Calculated properties

Task: estimate the r²SCAN with HSE06 band edges result for an O monovacancy in cubic K2AgSb3O9 (space group Pn-3, cubic) (12f site at (0.61, 0.25, 0.25), most favorable growth conditions for the defect) (remark: further charges may be stable).
Answer: defect formation energy ΔHD,q (q = +2, EF = EV) -0.40 eV, defect formation energy ΔHD,q (q = +1, EF = EV) 1.09 eV and defect formation energy ΔHD,q (q = 0, EF = EV) 2.81 eV

Task: estimate the r²SCAN+rVV10 result for amorphous Al-Si-Ba-O (cation ratio Al:Si:Ba = 39:35:26) (remark: a learned potential made the glass).
Answer: mass density (ρ) 3.52 g/cc

Task: estimate the r2SCAN result for orthorhombic LaCu3Zn2 (space group Cmcm, orthorhombic).
Answer: abs(CQ) for Zn 5.37 MHz and highest zero-field quadrupole resonance frequency of the Zn nuclei 1.44 MHz

Task: estimate the r²SCAN + SOC result for n-type carriers in monoclinic C5H6BiCl4N (space group Cc, monoclinic).
Answer: Seebeck coefficient α for a doping density of 1e+18/cm³ at 900 K -725 μV/K, Seebeck coefficient α for a doping density of 1e+19/cm³ at 900 K -527 μV/K, Seebeck coefficient α for a doping density of 1e+20/cm³ at 900 K -329 μV/K and Seebeck coefficient α for a doping density of 1e+21/cm³ at 900 K -134 μV/K

Q: What does r2SCAN give for rhombohedral LaPdGa2 (space group R-3m, rhombohedral)?
A: The interband ε2 at 0.5 eV is 81, the interband ε2 at 0.75 eV is 54, the interband ε2 at 1 eV is 33, the interband ε2 at 1.25 eV is 19, the interband ε2 at 1.5 eV is 14 and the interband ε2 at 2 eV is 8.1.

Q: What does r²SCAN with HSE06 band edges give for an Ag monovacancy in tetragonal AgCd2AlS4 (space group I-42m, tetragonal) (growth conditions giving the lowest defect formation energy) (remark: further charges may be stable)?
A: The defect formation energy ΔHD,q (q = +1, EF = EV) is 1.34 eV, the defect formation energy ΔHD,q (q = 0, EF = EV) is 1.42 eV and the defect formation energy ΔHD,q (q = -1, EF = EV) is 1.65 eV.

Q: What does HSE06 give for monoclinic ZnNbO3F (space group P2_1/m, monoclinic)?
A: The ω_max(Γ) in HSE06 without LO-TO splitting is 962 cm-1.

Q: What does HSE06 + SOC give for electrons in ScSb3Te6 (space group R-3m)?
A: The largest ratio of power factor to scattering time at room temperature is 9.8 ×10¹⁰ W/(m K² s), the largest ratio of power factor to scattering time at 600 K is 24 ×10¹⁰ W/(m K² s) and the largest ratio of power factor to scattering time at 900 K is 37 ×10¹⁰ W/(m K² s).

Task: estimate the r2SCAN result for orthorhombic ErPdSi (space group Pmmn, orthorhombic).
Answer: C44 51.3 GPa, C55 73.4 GPa and C66 54.2 GPa

In the lab, (NH4)2FeCl5·H2O (Pnma) shows a density of 1.99 g/cm³ (298 K).
Q: What does r²SCAN+U+rVV10 give for kremersite ((NH4)2FeCl5·H2O)?
A: The E_above_hull is 0.0 meV atom⁻¹ and the calculated density is 2.10 g/cc.

Task: estimate the r2SCAN result for VFe (space group Pm-3m).
Answer: optical dielectric constant (real part, 633 nm) 3.5 and imaginary part of the dielectric function at 633 nm 16

Q: What does r2SCAN give for IrPtZn4Ge2 (space group P-6m2)?
A: The partial DOS of Ir 5d states at EF per eV and Ir atom is 0.24, the partial DOS of Pt 5d states at EF per eV and Pt atom is 0.13, the partial DOS of Zn 3d states at EF per eV and Zn atom is 0.004, the partial DOS of Ge 4s states at EF per eV and Ge atom is 0.081 and the partial DOS of Ge 4p states at EF per eV and Ge atom is 0.22.

Task: estimate the r2SCAN result for a neutral O monovacancy in orthorhombic Sr2Ta2O7 (space group Cmc2_1, orthorhombic) (lattice site 4a (0 0.15 1.0), μ_O at the O-rich limit).
Answer: unrelaxed E_form 6.64 eV and change in total magnetization 0.0 Bohr magnetons

Q: What does r²SCAN+rVV10 with HSE06 band edges give for interstitial H in CdIn4P4Se (space group R3m) (in the growth that favours it most) (remark: further charges may be stable)?
A: The ΔHf (EF = E_VBM + Eg/2) is 1.27 eV.

Task: estimate the r²SCAN+U shifted to the HSE06 gap result for CoSn(PO4)2 (space group P21/m).
Answer: E_onset (direct absorption, α = 1/μm) 4.50 eV, calculated energy difference ΔE (absorption onset minus band gap) 0.95 eV, E_onset (direct absorption, α = 10/μm) 5.86 eV, α_dir(589 nm) 0.00 per μm and ideal PCE at 0.5 μm absorber thickness (direct transitions only) 0.0 %

Measurements on KNiF3 (Pm-3m) find a Debye temperature of 479 K (295 K, from elastic constants, VRH average of room-temperature elastic constants of Rousseau et al.).
Q: What does r²SCAN+U give for cubic perovskite KNiF3?
A: The phonon cutoff frequency is 542 cm-1, the maximum longitudinal phonon frequency at the Gamma point is 525 cm-1, the ⟨ωph⟩ is 236 cm-1, the Debye temperature θD from the average phonon frequency is 453 K, the largest gap in the vibrational density of states (VDOS) is 29 cm-1 and the vibrational energy at 0 K is 43.9 meV atom⁻¹.

Task: estimate the r²SCAN + SOC result for holes in Heusler Ru2TiSn (space group Fm-3m) (remark: The undoped crystal's own electrons and holes change the coefficient by 10 μV/K or more up to 10¹⁹ per cm³ at 300 K, up to 10¹⁹ at 600 K and up to 10²⁰ at 900 K, and the second set's often at heavier doping and lower temperature too. Those values hang on the gap, and on giving electrons and holes the same relaxation time. HSE06 gives these bands a gap of 0.66 eV).
Answer: Seebeck coefficient α for a doping density of 1e+18/cm³ at 900 K 74 μV/K, Seebeck coefficient α for a doping density of 1e+19/cm³ at 900 K 78 μV/K and Seebeck coefficient α for a doping density of 1e+20/cm³ at 900 K 104 μV/K

Task: estimate the r2SCAN result for Pt4GaSi (space group P4/mmm).
Answer: principal component of the electric field gradient at the gallium site 0.17 ×10²¹ V/m², EFG asymmetry parameter η at the Ga site 0.00, abs(CQ) for Ga 0.709 MHz, highest zero-field quadrupole resonance frequency of the Ga nuclei 0.355 MHz and EFG asymmetry parameter η at the Si site 0.00

Task: estimate the HSE06+D3 result for orthorhombic PtTiF7 (space group Ama2, orthorhombic).
Answer: calculated min. direct gap 3.20 eV and calculated density 5.01 g/cc

Q: What does r2SCAN give for triclinic Y3(BO3)S3 (space group P-1, triclinic)?
A: The Pugh's ductility index (B/G) is 2.02, the compressional wave velocity is 6.28 km s⁻¹, the speed of sound (transverse waves) is 3.43 km s⁻¹, the average elastic wave velocity vm is 3.83 km s⁻¹, the Debye temperature θD is 449 K and the theoretical minimum κL is 1.1 W/m·K.

Q: What does r2SCAN give for FeRh2Zn (space group P4/mmm)?
A: The Drude plasma frequency is 4.25 eV, the vF,rms is 5.09 ×10⁵ m/s, the ρ0λ product is 14.4 ×10⁻¹⁶ Ω m², the minimum plasma frequency is 3.69 eV, the maximum plasma frequency is 5.19 eV and the electrical resistivity times electron mean free path (ρ·λ) for transport along the best axis is 9.79 ×10⁻¹⁶ Ω m².

Task: estimate the HSE06 result for OsTe2 (space group Pa-3) (on the r2SCAN structure).
Answer: calculated electronic band gap 0.49 eV

Task: estimate the r2SCAN result for monoclinic CaSe2O5 (space group C2/c, monoclinic) (remark: has imaginary modes; without LO-TO splitting).
Answer: highest-frequency Γ mode without LO–TO splitting 887 cm-1

Task: estimate the HSE06 + SOC result for trigonal CaIr2P2 (space group P3_221, trigonal).
Answer: σ/τ (undoped, 300 K) 6.2e-05 ×10¹⁸ per Ω m s, σ/τ (undoped, 600 K) 0.049 ×10¹⁸ per Ω m s and σ/τ (undoped, 900 K) 0.54 ×10¹⁸ per Ω m s

Measurements on CsH (Fm-3m) find a band gap of 4.4 eV (at zero pressure).
Q: What does r2SCAN give for cubic CsH (space group Pm-3m, cubic) (biaxially strained by +2% in the (111) plane)?
A: The calculated direct gap Eg,dir is 3.090 eV.

Q: What does PBEsol+SOC give for PuCo2 (space group Fd-3m) (remark: doubtful)?
A: The average DOS within approximately ±0.2 eV of the Fermi level is 3.187 states/eV per atom and the largest on-site spin moment is 0.004 Bohr magnetons.

Task: estimate the r²SCAN shifted to the HSE06 gap + SOC result for cubic K4PbU3O12 (space group Im-3m, cubic).
Answer: E_onset (direct absorption, α = 10/μm) 4.10 eV, α_dir(589 nm) 0.00 per μm and ideal PCE at 0.5 μm absorber thickness (direct transitions only) 1.8 %

Q: What does r²SCAN-L give for tetragonal CSe2 (space group P4_2/mnm, tetragonal) (remark: doubtful)?
A: The direction-averaged hole mass mh (harmonic mean) is 1.063 m_0.

Q: What does r2SCAN give for tetragonal Ca2Mg5As3N2 (space group I4/mmm, tetragonal)?
A: The C11 is 147 GPa, the C12 is 54.0 GPa, the C13 is 38.0 GPa, the C33 is 136 GPa, the C44 is 45.8 GPa and the C66 is 71.3 GPa.

Q: What does r2SCAN give for tetragonal Sc2ZrRh5B2 (space group P4/mbm, tetragonal)?
A: The mean atomic volume is 14.1 Å3/atom.

Q: What does r2SCAN give for monoclinic Li3SmY2Se6 (space group C2/m, monoclinic)?
A: The out-of-plane hole effective mass (⊥ ab) is 0.35 m_0, the hole mass along the b-axis is 1.9 m_0 and the mh* along a is 1.9 m_0.

Q: What does PBEsol give for Sc4Zr2Al2ON (space group I4/mmm)?
A: The calculated electronic band gap is 0.00 eV.